Simulation summary

Formula & Space group & System & Functional & Remark & Result & measured \\
\hline
RuTiP & No. 62 & - & r2SCAN meta-GGA & - & interband part of Im ε(ω) at a photon energy of 0.5 eV 33; interband part of Im ε(ω) at a photon energy of 0.75 eV 15; interband part of Im ε(ω) at a photon energy of 1 eV 27; interband part of Im ε(ω) at a photon energy of 1.25 eV 35; interband part of Im ε(ω) at a photon energy of 1.5 eV 33; interband part of Im ε(ω) at a photon energy of 2 eV 27 & - \\
alpha-germanium & - & S$_{Ge}$ center, 1 in 54 & GGA-PBEsol & - & D(E) averaged from about 0.4 eV below to about 0.4 eV above E$_{F}$ 0.114 states/eV per atom & - \\
TlH$_{4}$Cl & No. 12 & - & r2SCAN+rVV10 & - & CBM effective mass 0.64 m_0 & - \\
monoclinic zirconia & No. 14 & C$_{O}$–Ca$_{Zr}$ & HSE06 hybrid DFT & the host may rearrange around C_O–Ca_Zr(+2) & metastable trap level E$_{t}$ − E$_{v}$ (3+/2+) 2.28 eV; metastable trap depth E$_{c}$ − E$_{t}$ (3+/2+) 2.93 eV & - \\
Bi24V2O41 & P222 & As on V's site & r2SCAN, against HSE06's band edges & - & donor ionization energy ΔE$_{D}$ from the conduction band edge 2.25 eV & - \\
CaTiO3 & R3c & - & r2SCAN meta-GGA & - & B$_{0}$ 150 GPa & CaTiO3 (GdFeO3-type perovskite, Pnma): bulk modulus 171 GPa (isothermal, from high-pressure compression) \\
B2 PrHg(110) on top of orthorhombic calcium scandate (100) & - & - & r2SCAN+rVV10 & - & shortest nearest-neighbour distance across the interface 2.40 angstrom; interface dipole Δ 2.15 eV & - \\
Cs2BiGaBr6 & I4/m & - & r2SCAN+rVV10 & - & CBM effective mass 0.22 m_0 & - \\
NbScEu$_{2}$O$_{7}$ & No. 74 & - & r2SCAN meta-GGA & - & μ_0M_s 0.98 T & - \\
dolomite CaMg(CO3)2 & R-3 & - & B3LYP & - & C33 113 GPa; C44 39.6 GPa; C66 66.9 GPa & C33 112.8 GPa (ultrasonic), C44 39.8 GPa (dolomite) \\
Ti4GeC2P & P-6m2 & +0.5% uniaxial strain along [11-20] & GGA-PBEsol & - & theoretical band-gap energy 0.00 eV & - \\
cubic TiIr$_{3}$(111) on top of tetragonal cadmium diarsenide (100) & - & - & r2SCAN+rVV10 & - & shortest nearest-neighbour distance across the interface 2.36 angstrom; interface dipole Δ 1.54 eV & - \\